Formula & Symmetry & System & Functional & Remark & Result & experiment \\
\hline
monoclinic CaV$_{2}$O$_{6}$ & #12 & - & PBEsol & - & shear modulus (Hill average) 25.51 GPa; Young's modulus (Hill average) 56.76 GPa; Poisson's ratio (Hill average) 0.112; longitudinal speed of sound in a polycrystal 4.407 km/s; transverse speed of sound in a polycrystal 2.913 km/s & - \\
CoPt3Fe4 & C2/m & - & SevenNet-l3i5 (machine-learned potential) & - & shear modulus (Hill average) 51.30 GPa; Young's modulus (Hill average) 142.0 GPa; Poisson's ratio (Hill average) 0.384; longitudinal speed of sound in a polycrystal 4.499 km/s; transverse speed of sound in a polycrystal 1.955 km/s; elastic Debye temperature 276.7 K & - \\
Ag3PdZn2Si4 & C2 & - & PET-OMAD-S (machine-learned potential) & - & shear modulus (Hill average) 26.03 GPa; Young's modulus (Hill average) 71.94 GPa; highest zone-centre vibration of the computed cell 433.6 cm⁻¹; Poisson's ratio (Hill average) 0.382; longitudinal speed of sound in a polycrystal 4.543 km/s; transverse speed of sound in a polycrystal 1.986 km/s & - \\
tetragonal MgHf$_{4}$In$_{5}$ & #123 & - & PET-OMAD-S (machine-learned potential) & doubtful: the cell is unstable against strain in DFT & shear modulus (Hill average) 24.23 GPa; Young's modulus (Hill average) 66.18 GPa; elastic constant C11 123.9 GPa; elastic constant C12 44.55 GPa; elastic constant C13 66.85 GPa; elastic constant C33 141.7 GPa & - \\
Pt2AgSn4 & R-3m & - & PET-MAD-S 1.6 (machine-learned potential) & - & shear modulus (Hill average) 27.58 GPa; Young's modulus (Hill average) 74.38 GPa; elastic constant C11 118.0 GPa; elastic constant C12 67.62 GPa; elastic constant C13 53.89 GPa; elastic constant C33 149.5 GPa & - \\
PbS & I4/mmm & - & rev-vdW-DF2 & - & shear modulus (Hill average) 31.48 GPa; Young's modulus (Hill average) 79.65 GPa; Poisson's ratio (Hill average) 0.265 & PbS (Fm-3m): Poisson's ratio 0.276 (isotropic average of measured elastic constants); PbS (cubic, Fm-3m): Young's modulus 84 GPa (293 K, polycrystal average from single-crystal data); PbS (galena, Fm-3m): shear modulus 32.6 GPa (293 K) \\
tetragonal PdSi & #129 & - & PET-OMAD-S (machine-learned potential) & - & shear modulus (Hill average) 45.40 GPa; Young's modulus (Hill average) 124.5 GPa; elastic constant C11 170.5 GPa; elastic constant C12 154.7 GPa; elastic constant C13 126.3 GPa; elastic constant C33 315.5 GPa & - \\
cubic Ca$_{3}$MgN & #221 & - & PET-MAD-S 1.6 (machine-learned potential) & - & shear modulus (Hill average) 26.72 GPa; Young's modulus (Hill average) 65.46 GPa; elastic constant C11 73.19 GPa; elastic constant C12 22.91 GPa; elastic constant C44 27.83 GPa; Poisson's ratio (Hill average) 0.225 & - \\
rhombohedral CdZrF$_{6}$ & #148 & - & CHGNet 0.3.0 (machine-learned potential) & doubtful: the cell is unstable against strain in DFT & shear modulus (Hill average) 9.05 GPa; Young's modulus (Hill average) 19.15 GPa; elastic constant C11 19.85 GPa; elastic constant C12 -9.55 GPa; elastic constant C13 12.64 GPa; elastic constant C33 39.03 GPa & - \\
orthorhombic RbNa$_{2}$P & #59 & - & PET-OMAD-S (machine-learned potential) & - & shear modulus (Hill average) 9.06 GPa; Young's modulus (Hill average) 22.83 GPa; Poisson's ratio (Hill average) 0.261; longitudinal speed of sound in a polycrystal 3.492 km/s; transverse speed of sound in a polycrystal 1.987 km/s; elastic Debye temperature 213.1 K & - \\
monoclinic Tl$_{2}$In$_{3}$Cl$_{2}$Br$_{3}$ & #8 & - & PBEsol & - & shear modulus (Hill average) 6.31 GPa; Young's modulus (Hill average) 17.24 GPa; highest zone-centre vibration of the computed cell 125.0 cm⁻¹; Poisson's ratio (Hill average) 0.365; longitudinal speed of sound in a polycrystal 2.364 km/s; transverse speed of sound in a polycrystal 1.089 km/s & - \\
orthorhombic Ba$_{2}$SnS$_{4}$ & #40 & - & MACE-MPA-0 (machine-learned potential) & - & shear modulus (Hill average) 12.20 GPa; Young's modulus (Hill average) 31.80 GPa; highest zone-centre vibration of the computed cell 328.1 cm⁻¹; Poisson's ratio (Hill average) 0.303; longitudinal speed of sound in a polycrystal 3.313 km/s; transverse speed of sound in a polycrystal 1.762 km/s & - \\
tetragonal Mg$_{2}$GeO$_{4}$ & #122 & - & SevenNet-0 (machine-learned potential) & - & shear modulus (Hill average) 37.91 GPa; Young's modulus (Hill average) 99.91 GPa; elastic constant C11 115.3 GPa; elastic constant C12 78.30 GPa; elastic constant C13 74.37 GPa; elastic constant C33 141.1 GPa & Mg2GeO4 (spinel, Fd-3m): shear modulus 110 GPa (single crystal, 298 K) \\
orthorhombic CaGa$_{2}$Al & #62 & - & SevenNet-0 (machine-learned potential) & - & shear modulus (Hill average) 16.20 GPa; Young's modulus (Hill average) 43.97 GPa; Poisson's ratio (Hill average) 0.357; longitudinal speed of sound in a polycrystal 4.282 km/s; transverse speed of sound in a polycrystal 2.019 km/s; elastic Debye temperature 243.0 K & - \\
NaBiSeTe & R3m & - & PET-MAD-S 1.6 (machine-learned potential) & - & shear modulus (Hill average) 18.57 GPa; Young's modulus (Hill average) 46.74 GPa; elastic constant C11 64.66 GPa; elastic constant C12 20.09 GPa; elastic constant C13 19.97 GPa; elastic constant C33 45.12 GPa & - \\
cubic Ti$_{7}$Co & #200 & - & EAM (force field) & - & shear modulus (Hill average) 21.33 GPa; Young's modulus (Hill average) 59.80 GPa; elastic constant C11 207.4 GPa; elastic constant C12 47.87 GPa; elastic constant C44 4.89 GPa; Poisson's ratio (Hill average) 0.401 & - \\
orthorhombic ordered Ga$_{0.2}$Al$_{0.8}$P$_{0.4}$As$_{0.6}$ & #44 & - & PBEsol & - & shear modulus (Hill average) 42.79 GPa; Young's modulus (Hill average) 108.4 GPa; Poisson's ratio (Hill average) 0.267; Vickers hardness (empirical estimate) 6.462 GPa; longitudinal speed of sound in a polycrystal 6.165 km/s & - \\
rhombohedral SrCa$_{2}$Cu$_{9}$ & #166 & - & MACE-MPA-0 (machine-learned potential) & - & shear modulus (Hill average) 26.98 GPa; Young's modulus (Hill average) 71.17 GPa; elastic constant C11 95.54 GPa; elastic constant C12 49.05 GPa; elastic constant C13 46.65 GPa; elastic constant C33 116.7 GPa & - \\
monoclinic Ta$_{2}$Pd$_{5}$Ir$_{5}$ & #13 & superlattice with 2/2 periodicity & PET-OMAD-S (machine-learned potential) & - & shear modulus (Hill average) 129.8 GPa; Young's modulus (Hill average) 333.0 GPa; Poisson's ratio (Hill average) 0.283; longitudinal speed of sound in a polycrystal 4.950 km/s; transverse speed of sound in a polycrystal 2.724 km/s; elastic Debye temperature 369.2 K & - \\
In2CrN3 & C2/m & - & PBEsol & - & shear modulus (Hill average) 109.7 GPa; Young's modulus (Hill average) 277.6 GPa; highest zone-centre vibration of the computed cell 618.8 cm⁻¹; largest spin moment on one atom 2.644 μB; Poisson's ratio (Hill average) 0.266; longitudinal speed of sound in a polycrystal 6.611 km/s & - \\
orthorhombic Sc$_{3}$As$_{2}$S & #71 & - & HSE06 & - & shear modulus (Hill average) 67.23 GPa; Young's modulus (Hill average) 163.8 GPa; Poisson's ratio (Hill average) 0.218; longitudinal speed of sound in a polycrystal 6.433 km/s; transverse speed of sound in a polycrystal 3.862 km/s; elastic Debye temperature 472.9 K & - \\
trigonal Fr$_{2}$TiH$_{6}$ & #164 & using the Fr$_{2}$HfH$_{6}$ cell parameters & PET-MAD-S 1.6+D3(BJ) (machine-learned potential) & - & shear modulus (Hill average) 5.87 GPa; Young's modulus (Hill average) 13.46 GPa; elastic constant C11 21.18 GPa; elastic constant C12 5.26 GPa; elastic constant C13 3.08 GPa; elastic constant C33 5.25 GPa & - \\
triclinic CaMg$_{2}$Al$_{2}$Se$_{6}$ & #1 & - & PET-OMat-S (machine-learned potential) & - & shear modulus (Hill average) 12.68 GPa; Young's modulus (Hill average) 33.40 GPa; highest zone-centre vibration of the computed cell 364.2 cm⁻¹; Poisson's ratio (Hill average) 0.317; longitudinal speed of sound in a polycrystal 3.825 km/s; transverse speed of sound in a polycrystal 1.981 km/s & - \\
rhombohedral TaTiC & #160 & - & SevenNet-l3i5 (machine-learned potential) & - & shear modulus (Hill average) 63.41 GPa; Young's modulus (Hill average) 168.6 GPa; elastic constant C11 268.7 GPa; elastic constant C12 133.2 GPa; elastic constant C13 111.1 GPa; elastic constant C33 238.7 GPa & - \\
tetragonal Hf$_{3}$GeO$_{8}$ & #121 & using the Hf$_{3}$SiO$_{8}$ cell parameters & PBEsol & - & shear modulus (Hill average) 69.58 GPa; Young's modulus (Hill average) 190.8 GPa; elastic constant C11 435.9 GPa; elastic constant C12 218.3 GPa; elastic constant C13 138.8 GPa & - \\
triclinic Li$_{2}$AgAuAs$_{4}$ & #1 & - & PET-MAD-S 1.6 (machine-learned potential) & - & shear modulus (Hill average) 15.79 GPa; Young's modulus (Hill average) 41.72 GPa; Poisson's ratio (Hill average) 0.321; longitudinal speed of sound in a polycrystal 3.104 km/s; transverse speed of sound in a polycrystal 1.594 km/s; elastic Debye temperature 193.7 K & - \\
orthorhombic ZrNbV$_{2}$N$_{4}$ & #25 & - & PET-OMat-S (machine-learned potential) & - & shear modulus (Hill average) 150.4 GPa; Young's modulus (Hill average) 383.7 GPa; Poisson's ratio (Hill average) 0.276; longitudinal speed of sound in a polycrystal 8.291 km/s; transverse speed of sound in a polycrystal 4.613 km/s; elastic Debye temperature 708.8 K & - \\
rhombohedral NaGdSe$_{2}$ & #166 & - & PET-OMat-S (machine-learned potential) & - & shear modulus (Hill average) 21.99 GPa; Young's modulus (Hill average) 55.27 GPa; elastic constant C11 83.47 GPa; elastic constant C12 24.97 GPa; elastic constant C13 20.97 GPa; elastic constant C33 50.69 GPa & - \\
tetragonal BaSr$_{3}$Bi$_{2}$S & #107 & - & PET-OMat-S (machine-learned potential) & - & shear modulus (Hill average) 15.20 GPa; Young's modulus (Hill average) 38.97 GPa; highest zone-centre vibration of the computed cell 308.0 cm⁻¹; Poisson's ratio (Hill average) 0.282; longitudinal speed of sound in a polycrystal 3.142 km/s; transverse speed of sound in a polycrystal 1.732 km/s & - \\
rhombohedral BeCd$_{6}$Te$_{7}$ & #146 & - & PET-OMAD-S (machine-learned potential) & - & shear modulus (Hill average) 15.29 GPa; Young's modulus (Hill average) 40.94 GPa; elastic constant C11 66.10 GPa; elastic constant C12 31.61 GPa; elastic constant C13 28.29 GPa; elastic constant C33 71.27 GPa & - \\
rhombohedral ordered Cd$_{0.6}$Zn$_{0.4}$S$_{0.6}$Se$_{0.4}$ & #160 & - & PET-OMat-S (machine-learned potential) & - & shear modulus (Hill average) 20.82 GPa; Young's modulus (Hill average) 55.30 GPa; elastic constant C11 85.96 GPa; elastic constant C12 38.93 GPa; elastic constant C13 34.05 GPa; elastic constant C33 96.59 GPa & - \\
hexagonal Ca$_{3}$BPO$_{3}$ & #194 & - & PBEsol+D3(BJ) & - & shear modulus (Hill average) 51.91 GPa; Young's modulus (Hill average) 127.0 GPa; elastic constant C11 183.7 GPa; elastic constant C12 46.71 GPa; elastic constant C13 33.77 GPa & - \\